Experimental results

compound, source, volume of the conventional unit cell
"C12H20N14Ni (P-1, Z = 1, 173 K, diffraction)", experimental, "417.1 Å³, or 8.87 Å³ per atom"
"Tb3Co29Si4B10 (P4/nmm, 92 atoms per cell, diffraction)", experimental, "985.2 Å³, or 10.71 Å³ per atom"
"PrTa3O9 (P21/m, 26 atoms per cell, diffraction)", experimental, "335 Å³, or 12.88 Å³ per atom"
"Pu2Ni17 (Th2Ni17 type, P63/mmc, Z = 2)", experimental, "477.3 Å³, or 12.56 Å³ per atom"
"Gd2Co17 (Th2Zn17 type, R-3m, hexagonal axes, Z = 3)", experimental, "738.8 Å³, or 12.96 Å³ per atom"
"ZrOs2 (C14, P63/mmc, 12 atoms per cell)", experimental, "197.8 Å³, or 16.48 Å³ per atom"
"Sm3Ga2Ni6 (Im-3m, 44 atoms per cell, diffraction)", experimental, "723.7 Å³, or 16.45 Å³ per atom"
"H4C6OF2 (P212121, Z = 4, 200 K, diffraction)", experimental, "547.4 Å³, or 10.53 Å³ per atom"
"Th3Ge2 (P4/mbm, Z = 2, diffraction)", experimental, "265.1 Å³, or 26.51 Å³ per atom"
"SrLi2Ti6O14 (Cmce, Z = 8, diffraction)", experimental, "2117 Å³, or 11.51 Å³ per atom"
"CrC6O6 (Pnma, Z = 4, 11 K, diffraction)", experimental, "773.5 Å³, or 14.88 Å³ per atom"
"LiMnAs (P4/nmm, Z = 2, neutron powder diffraction)", experimental, "112.3 Å³, or 18.72 Å³ per atom"